DFT results

Compound & Symmetry & System & experimental value & Method & Remark & Result \\
\hline
ordered In$_{0.5}$Ga$_{0.5}$P$_{0.5}$As$_{0.5}$ & P3m1 & - & - & PBEsol & - & frequency of the lowest Γ-point optical mode (negative values denote imaginary frequencies) 52.15 cm⁻¹; orientation-averaged phonon thermal conductivity at 300 K 27.53 W m-1 K-1; lattice thermal conductivity κ$_⊥$ (normal to c) at 300 K 29.25 W m-1 K-1; c-axis lattice thermal conductivity at 300 K 24.10 W m-1 K-1; κ$_l$,avg (300 K, no isotope scattering) 27.84 W m-1 K-1 \\
HfN$_4$Nb$_3$ & Imm2 & - & - & PET-OMat-S (machine-learned potential) & - & frequency of the lowest Γ-point optical mode (negative values denote imaginary frequencies) 147.8 cm⁻¹ \\
SiO2 & Cc & at 3 GPa & - & PBEsol & - & frequency of the lowest Γ-point optical mode (negative values denote imaginary frequencies) 49.69 cm⁻¹ \\
rock salt niobium monocarbide & - & under biaxial strain of -4.5% in the (111) plane, other dimensions fixed & - & MEAM (force field) & - & frequency of the lowest Γ-point optical mode (negative values denote imaginary frequencies) 509.4 cm⁻¹ \\
sodium orthothioborate & C2/c & - & - & PBEsol & - & frequency of the lowest Γ-point optical mode (negative values denote imaginary frequencies) 33.91 cm⁻¹; mean high-frequency relative permittivity 3.810; long-wavelength index of refraction (isotropic average) 1.952 \\
wurtzite zinc sulphide & P6$_3$mc & -0.8% biaxial strain parallel to (0001) & unstrained ZnS (phase not stated): thermal conductivity 26.5 W/(m K) (273 K), thermal conductivity 27 W/(m K) (grade ZnS(m)); unstrained ZnS (wurtzite, P63mc): thermal conductivity 27 W/(m K) (in the basal plane) & PBEsol & - & frequency of the lowest Γ-point optical mode (negative values denote imaginary frequencies) 68.36 cm⁻¹; orientation-averaged phonon thermal conductivity at 300 K 43.75 W m-1 K-1; lattice thermal conductivity κ$_⊥$ (normal to c) at 300 K 43.22 W m-1 K-1; c-axis lattice thermal conductivity at 300 K 44.81 W m-1 K-1; κ$_l$,avg (300 K, no isotope scattering) 50.33 W m-1 K-1 \\
NaO$_3$Br & R3m & - & NaO3Br (cubic, P213): refractive index 1.6168 (at 589 nm) & PBEsol & - & frequency of the lowest Γ-point optical mode (negative values denote imaginary frequencies) -56.64 cm⁻¹; mean high-frequency relative permittivity 3.086; long-wavelength index of refraction (isotropic average) 1.757; double refraction (n$_e$ − n$_o$) -0.137 \\
magnesium tin nitride & P3m1 & - & - & SevenNet-l3i5 (machine-learned potential) & - & frequency of the lowest Γ-point optical mode (negative values denote imaginary frequencies) 122.0 cm⁻¹ \\
AlIn$_2$P$_2$Sb & P$\bar{3}$m1 & - & - & PET-MAD-S 1.6 (machine-learned potential) & - & frequency of the lowest Γ-point optical mode (negative values denote imaginary frequencies) 56.01 cm⁻¹ \\
tungsten disilicide & Immm & at the lattice parameters of TiSi$_2$ & - & PBEsol & - & frequency of the lowest Γ-point optical mode (negative values denote imaginary frequencies) 232.7 cm⁻¹ \\
NbRuSi & F$\bar{4}$3m & - & - & r2SCAN & - & frequency of the lowest Γ-point optical mode (negative values denote imaginary frequencies) 188.8 cm⁻¹ \\
BiNa & P4/mmm & - & - & PBEsol & - & frequency of the lowest Γ-point optical mode (negative values denote imaginary frequencies) 99.97 cm⁻¹ \\
cassiterite (stannic oxide) & - & +3% biaxial strain parallel to (001) & unstrained SnO2 (P42/mnm): thermal conductivity 30.3 W/(m K) (ceramic, 311 K, 98% SnO2, bulk density 6.62 g/cm3), thermal conductivity 98 W/(m K) (along c, 300 K); unstrained SnO2 (rutile, P42/mnm): thermal conductivity 55 W/(m K) (in the basal plane) & PBEsol & - & frequency of the lowest Γ-point optical mode (negative values denote imaginary frequencies) 127.5 cm⁻¹; orientation-averaged phonon thermal conductivity at 300 K 32.54 W m-1 K-1; lattice thermal conductivity κ$_⊥$ (normal to c) at 300 K 23.76 W m-1 K-1; c-axis lattice thermal conductivity at 300 K 50.10 W m-1 K-1; κ$_l$,avg (300 K, no isotope scattering) 34.21 W m-1 K-1 \\
VSe & P63/mmc & - & - & PBEsol & not the ground state & frequency of the lowest Γ-point optical mode (negative values denote imaginary frequencies) 141.9 cm⁻¹ \\
CHfN$_3$Ti$_3$ & P4mm & - & - & SevenNet-0 (machine-learned potential) & - & frequency of the lowest Γ-point optical mode (negative values denote imaginary frequencies) 99.34 cm⁻¹ \\
alpha-AlF3 & R-3c & at 5 GPa & AlF3 (phase not stated): thermal conductivity 0.31 W/(m K) (cross-plane, 0.194-0.544 um film on sapphire) & PBEsol & - & frequency of the lowest Γ-point optical mode (negative values denote imaginary frequencies) 176.7 cm⁻¹; orientation-averaged phonon thermal conductivity at 300 K 22.90 W m-1 K-1; lattice thermal conductivity κ$_⊥$ (normal to c) at 300 K 19.08 W m-1 K-1; c-axis lattice thermal conductivity at 300 K 30.55 W m-1 K-1; κ$_l$,avg (300 K, no isotope scattering) 22.90 W m-1 K-1 \\